Calculated properties

InB4AsSb4 in R3m
functional: AM05
volume per atom: 20 Å3/atom

BiSn2Se2I3 in P21/c
functional: r2SCAN+rVV10
volume per atom: 34 Å3/atom

WC-type VN in P-6m2
functional: DFT-r2SCAN
volume per atom: 8 Å3/atom
experiment: VN (Fm-3m): volume = 8.82 Å³/atom (293 K, diffraction)

rock salt SrTe
functional: DFT-r2SCAN
volume per atom: 38 Å3/atom

SiP2 in P-421m
functional: DFT-r2SCAN
volume per atom: 21 Å3/atom
experiment: SiP2 (Pa-3): volume = 15.36 Å³/atom (diffraction)

Dy2Ge2O7 in P21/c, NM calculation
functional: DFT-r2SCAN
volume per atom: 12 Å3/atom

Pb2GeS4 in P21
functional: r2SCAN+rVV10
volume per atom: 25 Å3/atom
experiment: Pb2GeS4 (P21/c): volume = 25.22 Å³/atom (diffraction)

AgCr2S4 in R3m
functional: r2SCAN+rVV10
volume per atom: 18 Å3/atom

Hf2PdZn in P4/mmm
functional: DFT-PBEsol
volume per atom: 17 Å3/atom

GdNiAl in P-62m
functional: DFT-r2SCAN
volume per atom: 18 Å3/atom

LiTaS3 in C2/m
functional: DFT-r2SCAN
volume per atom: 20 Å3/atom

La2Ti2O7 in I4/mmm
functional: r2SCAN+U
volume per atom: 14 Å3/atom
experiment: La2Ti2O7 (P21): volume = 12.65 Å³/atom (diffraction)

Mn4FeCo10Ge5 in I4/m
functional: DFT-r2SCAN
volume per atom: 12 Å3/atom

Rb3TaO4 in I-42m
functional: DFT-r2SCAN
volume per atom: 23 Å3/atom

RbCuC2 in P63/mmc
functional: DFT-HSE06
volume per atom: 31 Å3/atom
experiment: RbCuC2 (P4/mmm): volume = 24.47 Å³/atom (diffraction)

cubic ZrN, biaxially strained by -2.25% in the (001) plane
functional: PET-OMat-S (machine-learned potential)
volume per atom: 12 Å3/atom
experiment: unstrained ZrN (Fm-3m): volume = 11.99 Å³/atom (diffraction)